Calculations on lead palladium oxide (space group Imma, no. 74) with HSE06+D3 yield a volume of 14.6 Å³/atom. When it is measured, the volume is 15.05 Å³/atom (diffraction). With HSEsol, we obtain for cotunnite (PbCl2) (space group Pnma) a calculated least direct gap of 4.89 eV, a density of 5.97 g/cm³ and an energy above competing phases of -673 meV/atom. As measured, PbCl2 (Pnma) has a band gap of 4.88 eV (orthorhombic, 298 K) and a density of 5.98 g/cm³ (cotunnite). With r2SCAN, we obtain for LaFe5O12 (space group P-31m) a density of 5.38 g/cm³, an energy above competing phases of 16 meV/atom and a cohesive energy of 5.13 eV/atom. Calculations on hcp technetium with PBEsol yield a volume of 14.0 Å³/atom. As measured, it has a volume of 14.30 Å³/atom (diffraction).